compound	symmetry	system	theory	remark	result	experiment
CsCl-type CaTl	Pm3̄m, cubic	-	DFT-LDA	-	mean atomic volume 27 Å^3/atom	volume 28.47 Å³/atom (diffraction)
Bi2TaSbO8	P-1	-	HSE	-	magnetization M 0.0 μ_B/atom	-
KRhO₂ (potassium rhodium oxide)	P6₃/mmc, hexagonal	-	r²SCAN	-	incompressibility 132 GPa	-
LiCoCr₄O₈ (lithium cobalt chromium oxide)	F4̄3m, cubic	-	r2SCAN+U	-	calculated Eg 0.1 eV	-
CsBiF4	P21	-	rev-vdW-DF2	-	density ρ 5.00 g/cm3; E_compound − E_competing phases 31 meV/atom	-
Eu₃(AsO₄)₂	R3̄m, rhombohedral	-	r²SCAN	the magnetic order is undecided	magnetization M 1.6 μ_B/atom	-
PtTi₂O₆ (platinum titanium oxide)	P3̄1m, trigonal	-	r2SCAN+rVV10	-	formation enthalpy -2.3 eV/atom	-
Rh₃Bi₂Se₂ (rhodium bismuth selenide)	C2/m, monoclinic	-	r²SCAN	-	magnetization M 0.0 μ_B/atom	-
alpha-Sn	Fd3̄m, cubic	-2% uniaxial strain along [111]	GGA-PBEsol	-	lowest optical-branch frequency at the BZ center (negative for an imaginary mode) 184.9 1/cm	-
brucite MgH₂O₂	P3̄m1, trigonal	+3.6% shear strain between [11-20] and [1-100]	r2SCAN+D3(BJ)	-	average nearest-neighbor distance 1.183 Å; shortest H–X distance (X in the first shell) 0.963 Å; distance from H to its farthest first-shell neighbor 0.963 Å	-
AgAl intermetallic	P6̄m2, hexagonal	-	GGA-PBE	doubtful: it includes the strain energy of another functional's geometry	formation enthalpy 0.0 eV/atom	-
Cr₃AlB₂ (chromium aluminum boride)	Pmmm, orthorhombic	-	r²SCAN	-	density ρ 5.68 g/cm3; E_compound − E_competing phases 58 meV/atom; crystal binding energy relative to isolated atoms 4.71 eV/atom; total DOS at the Fermi energy 0.41 per eV per atom	-
rhombohedral K₂Sn₂O₃	-	-	r2SCAN+rVV10	-	highest hole effective mass in any crystal direction 0.41 mₑ; splitting between the top two valence bands at the VBM 2.28 eV; smallest vertical gap to the next band up among states near the conduction band edge 0.00 eV; minimum energy spacing between the highest and second-highest valence bands near the band edge 2.18 eV; heavier-carrier mean m* 0.46 mₑ	-
MgRu intermetallic	Pm3̄m, cubic	-	r²SCAN	-	Js 0.42 T; absolute value of the spin polarization at EF 70 %; energy change from FM to the most stable non-FM ordering 0.3 meV per magnetic atom	-
antifluorite Li₂Te	-	at 4.5 GPa	PW91	-	calculated lowest direct band-gap energy E_dir 3.801 eV	-
cristobalite-type BAsO4	I-4	-	GGA-PBEsol	doubtful	directionally averaged hole effective mass (harmonic mean) 2.176 mₑ	-